According to r2SCAN+rVV10, amorphous Zn53Sn34W13 oxide (remark: a learned potential made the glass) has a vibrational entropy S_vib at room temperature of 2.61 k_B per atom and a zero point energy EZP of 65.2 meV atom⁻¹.
At the r2SCAN level, tetragonal Cs3Ta(O2)4 in I-42m shows an entropy of lattice vibrations at 50 K of 71 J/(mol K), an entropy of lattice vibrations at 100 K of 152 J/(mol K), an entropy of lattice vibrations at 200 K of 275 J/(mol K), an entropy of lattice vibrations at 298 K of 364 J/(mol K), an entropy of lattice vibrations at 600 K of 547 J/(mol K) and an entropy of lattice vibrations at 1000 K of 694 J/(mol K).
According to r2SCAN, tetragonal Ca2Rh2Sn in P4/mbm has a hull distance of 85 meV atom⁻¹, a cohesive energy (E_coh) of 4.24 eV atom⁻¹, an electronic DOS g(EF) of 0.67 per eV per atom, an unrenormalized Sommerfeld coefficient γ0 of 7.95 mJ/(mol K²), a density of 6.25 g/cm^3 and a spin-orbit-corrected formation energy per atom of -0.579 eV atom⁻¹.
At the PBEsol level, Sc7Ti in P-6m2 shows an average linear thermal expansion coefficient at room temperature of 8.638 10⁻⁶/K, a mode-averaged Grüneisen parameter at room temperature of 0.885, an isobaric heat capacity at room temperature of 200.00 J/(mol K) and a 298.15 K entropy of 268.96 J/(mol K).
At the PBEsol+DMFT level, the tetragonal CoPtCu(100) surface in I4mm (d_slab = 10.6 Å) shows an electronic specific heat coefficient Cel/T of 62.19 mJ/(mol K²).
According to r2SCAN+rVV10, orthorhombic BaZn2As2 in Fddd has an entropy of lattice vibrations at 50 K of 30.5 J/(mol K), an entropy of lattice vibrations at 100 K of 81.0 J/(mol K), an entropy of lattice vibrations at 200 K of 154.0 J/(mol K), an entropy of lattice vibrations at 298 K of 201.0 J/(mol K), an entropy of lattice vibrations at 600 K of 286.0 J/(mol K) and an entropy of lattice vibrations at 1000 K of 349.5 J/(mol K).
At the r2SCAN level, orthorhombic La2Pd6AsP in Pmmn shows a hull distance of 77 meV atom⁻¹, a cohesive energy (E_coh) of 4.76 eV atom⁻¹, an electronic DOS g(EF) of 0.37 per eV per atom, an unrenormalized Sommerfeld coefficient γ0 of 8.7 mJ/(mol K²) and a density of 8.61 g/cm^3.
According to r2SCAN, monoclinic Ca6Pt3Ag in P2_1/m has a hull distance of 86 meV atom⁻¹, a cohesive energy (E_coh) of 3.92 eV atom⁻¹, an electronic DOS g(EF) of 0.47 per eV per atom, an unrenormalized Sommerfeld coefficient γ0 of 11.0 mJ/(mol K²), a density of 5.73 g/cm^3 and a spin-orbit-corrected formation energy per atom of -0.642 eV atom⁻¹.
According to PBEsol+DMFT, trigonal Sc2TiAs3 in P-3m1 has an electronic specific heat coefficient Cel/T of 7.554 mJ/(mol K²).
At the PBEsol+DMFT level, L12 TiPt3 in Pm-3m (at 4 GPa) shows an electronic specific heat coefficient Cel/T of 2.984 mJ/(mol K²).
Experimentally, NiSi (Pnma) has a bulk modulus of 165 GPa (powder, 300 K, synchrotron X-ray diffraction in a diamond anvil cell) and a heat capacity of 10.9 cal/(mol K) (293 K). Experimentally, NiSi (Pnma) has a linear thermal expansion coefficient of 12 10⁻⁶/K (approximate average for polycrystalline thin film). According to first-order quasi-harmonic phonons in HSE06 (with r2SCAN's k-mesh correction), MnP-type NiSi in Pnma has an αL (directional avg., 300 K, HSE06) of 9.4 10⁻⁶/K, an average linear CTE (300–1000 K, HSE06) of 10.4 10⁻⁶/K, an average Grüneisen parameter at room temperature (HSE06) of 1.64, a rate of pressure rise with temperature at constant volume (HSE06, 300 K) of 5.02 MPa/K, a Reuss bulk modulus BR at room temperature (HSE06) of 175.3 GPa and an isobaric molar heat capacity at room temperature using the HSE06 hybrid functional of 44.2 J/(mol K).
According to r2SCAN, ZrNb2Sn in Cmcm has a hull distance of 50 meV atom⁻¹, a cohesive energy (E_coh) of 5.75 eV atom⁻¹, an electronic DOS g(EF) of 0.80 per eV per atom, an unrenormalized Sommerfeld coefficient γ0 of 7.56 mJ/(mol K²), a density of 7.99 g/cm^3 and a spin-orbit-corrected formation energy per atom of -0.301 eV atom⁻¹.
At the PBEsol+DMFT level, tetragonal Ti2VPtN in P4/mmm shows an electronic specific heat coefficient Cel/T of 11.295 mJ/(mol K²).
At the r2SCAN+rVV10 level, CdH2I5 in P1 shows a hull distance of 118 meV atom⁻¹, a cohesive energy (E_coh) of 1.81 eV atom⁻¹, an electronic DOS g(EF) of 0.07 per eV per atom, an unrenormalized Sommerfeld coefficient γ0 of 1.28 mJ/(mol K²), a density of 4.02 g/cm^3 and a spin-orbit-corrected formation energy per atom of -0.141 eV atom⁻¹.
At the PBEsol+DMFT level, orthorhombic PdNi2P in Cmcm shows an electronic specific heat coefficient Cel/T of 5.120 mJ/(mol K²).
According to r2SCAN, Rb3Na2ZnF9 in P-3m1 has a hull distance of 34 meV atom⁻¹, a cohesive energy (E_coh) of 3.45 eV atom⁻¹, an electronic DOS g(EF) of 0.85 per eV per atom, an unrenormalized Sommerfeld coefficient γ0 of 29.9 mJ/(mol K²) and a density of 3.88 g/cm^3.
At the r2SCAN+rVV10 level, amorphous Sn51In49 oxide (remark: a learned potential made the glass) shows a vibrational entropy S_vib at room temperature of 2.53 k_B per atom and a zero point energy EZP of 64.9 meV atom⁻¹.
According to PBEsol+DMFT, Zr4Ir2Co in R-3m (at 16 GPa) has an electronic specific heat coefficient Cel/T of 20.349 mJ/(mol K²).
According to r2SCAN, cubic TiPdCu4 in F-43m has a hull distance of 16 meV atom⁻¹, a cohesive energy (E_coh) of 4.27 eV atom⁻¹, an electronic DOS g(EF) of 0.33 per eV per atom, an unrenormalized Sommerfeld coefficient γ0 of 4.62 mJ/(mol K²) and a density of 8.89 g/cm^3.
According to PBEsol+DMFT, the cubic TiNbWAl(110) surface in F-43m (d_slab = 4.5 Å) has an electronic specific heat coefficient Cel/T of 13.600 mJ/(mol K²).
According to r2SCAN+rVV10, harmonic, at constant volume, TbSb2 in Cmce has a lattice specific heat at 298 K in the harmonic approximation (r2SCAN) of 73.2 J/(mol K).
At the PBEsol, quasi-harmonic to first order, at constant pressure, with the electrons' part, if any level, CoNi4Be8 in R-3m shows a constant-pressure heat capacity at room temperature calculated with PBEsol of 251 J/(mol K).
At the PBEsol+DMFT level, V2Pt3Zn in P4/mmm (-0.75% uniaxial strain along [001]) shows an electronic specific heat coefficient Cel/T of 11.856 mJ/(mol K²).
According to PBEsol+DMFT, cubic RuVCoGa in F-43m (lattice parameters set to RuFeCoGa values) has an electronic specific heat coefficient Cel/T of 27.844 mJ/(mol K²).
At the r2SCAN level, orthorhombic La3Rh3Ga in Cmcm shows a hull distance of 39 meV atom⁻¹, a cohesive energy (E_coh) of 5.23 eV atom⁻¹, an electronic DOS g(EF) of 0.47 per eV per atom, an unrenormalized Sommerfeld coefficient γ0 of 7.77 mJ/(mol K²) and a density of 8.32 g/cm^3.
Measurements on WO3 (monoclinic, P21/c) find a standard entropy of 18.14 cal/(mol K) (298 K). According to r2SCAN, monoclinic WO3 in P2_1/c has an entropy of lattice vibrations at 50 K of 4.8 J/(mol K), an entropy of lattice vibrations at 100 K of 18.4 J/(mol K), an entropy of lattice vibrations at 200 K of 49.2 J/(mol K), an entropy of lattice vibrations at 298 K of 75.2 J/(mol K), an entropy of lattice vibrations at 600 K of 132.4 J/(mol K) and an entropy of lattice vibrations at 1000 K of 180.4 J/(mol K).
At the r2SCAN+rVV10, harmonic, at constant volume level, monoclinic Os3P3Te2Se in P2_1/c (element: Te) shows a lattice specific heat at 298 K in the harmonic approximation (r2SCAN) of 197.1 J/(mol K).
At the PBEsol+DMFT level, tetragonal MgRh4CoGa2 in P4/mmm (under +1.2% shear between [001] and [110]) shows an electronic specific heat coefficient Cel/T of 4.096 mJ/(mol K²).
At the r2SCAN level, tetragonal TaVMn2Fe2Ge2 in P-4m2 shows a hull distance of 141 meV atom⁻¹, a cohesive energy (E_coh) of 4.63 eV atom⁻¹, an electronic DOS g(EF) of 0.56 per eV per atom, an unrenormalized Sommerfeld coefficient γ0 of 10.56 mJ/(mol K²), a density of 9.05 g/cm^3 and a spin-orbit-corrected formation energy per atom of -0.110 eV atom⁻¹.
At the PBEsol+DMFT level, orthorhombic TiBr2Cl in Ama2 shows an electronic specific heat coefficient Cel/T of 16.940 mJ/(mol K²).
According to r2SCAN, harmonic, at constant volume, trigonal RhTc2O6 in P-31m has a lattice specific heat at 298 K in the harmonic approximation (r2SCAN) of 158.4 J/(mol K).
At the r2SCAN level, CaMgGa2 in Pnma shows a hull distance of 27 meV atom⁻¹, a cohesive energy (E_coh) of 2.79 eV atom⁻¹, an electronic DOS g(EF) of 0.39 per eV per atom, an unrenormalized Sommerfeld coefficient γ0 of 3.64 mJ/(mol K²) and a density of 3.70 g/cm^3.